Task: estimate the HSE06 hybrid DFT result for Co on Ta's site in Ba2InTaO6 [Fm-3m].
Answer: transition level above valence band (-1/-2) 1.55 eV, transition level below conduction band (-1/-2) 4.33 eV, transition level above valence band (-2/-3) 2.96 eV and transition level below conduction band (-2/-3) 2.92 eV

Q: What does r2SCAN+rVV10 with HSE06 band edges give for a cadmium vacancy in ordered Hg0.25Cd0.75Te [#115] (site 2f at 0.5 0.5 0.25, in the growth that favours it most)?
A: The formation energy with Fermi level in mid gap is 1.02 eV.

Q: What does DFT (PBEsol) give for MnCo2Pt [#123]?
A: The elastic constant C12 is 186.4 GPa, the elastic constant C13 is 144.0 GPa, the elastic constant C33 is 247.8 GPa, the elastic constant C44 is 195.7 GPa, the largest spin moment on one atom is 2.604 μB and the Poisson's ratio (Hill average) is 0.228.

Task: estimate the r2SCAN meta-GGA result for NaYTiO4 [#57].
Answer: electron mass (along c) 0.61 m_e and electron mass (along b) 0.65 m_e

Q: What does LC-ωPBE give for ruthenium replacing tungsten in 2H-tungsten telluride [#194] (12.5% Ru)?
A: The calculated widest gap near the Fermi level is 4.316 eV and the calculated gap between filled and empty levels is 4.316 eV.
As measured, WTe2 (1T' monolayer, Pmn21) has a band gap of 0.06 eV (monolayer, film, doped, ARPES).

Task: estimate the r2SCAN meta-GGA result for Ce2(CN2)N2 [#164] (at 300 K).
Answer: median speed (heat carriers) 2.9 km/s

Task: estimate the r2SCAN meta-GGA result for MnPdGa [I4mm].
Answer: largest atomic moment 4.08 μB, magnetisation 1.13 T, size of the spin polarisation at Fermi level 22 % and lead of parallel spins over the best other order 10.5 meV per magnetic atom

Q: What does r2SCAN meta-GGA give for VMnFeGa [F-43m]?
A: The calculated band gap is 0.00 eV.

Q: What does r2SCAN meta-GGA give for BaAl2SiS6 [#1] (at 300 K)?
A: The lattice thermal conductivity is 1.3 W/(m K), the isotopically pure lattice thermal conductivity is 1.3 W/(m K), the lattice thermal conductivity in 100 nm grains is 1.0 W/(m K), the lattice thermal diffusivity is 0.83 mm²/s, the isochoric heat capacity is 1.52 MJ/(m³ K) and the heat capacity weighted anharmonic linewidth percent of frequency is 2.2.

Task: estimate the r2SCAN+U result for SrFeF5 [#71].
Answer: calculated least direct gap 3.68 eV

Task: estimate the PET-MAD-S 1.6 (machine-learned potential) result for Ge5Pb3C6 [#8].
Answer: lowest optical phonon at the zone centre (negative if imaginary) 22.47 cm⁻¹

Task: estimate the r2SCAN+rVV10 result for AuInTe2 [Pbcn].
Answer: energy above hull 9 meV/atom, cohesive energy 3.14 eV/atom, density 7.39 g/cm³ and formation energy with spin-orbit coupling -0.254 eV/atom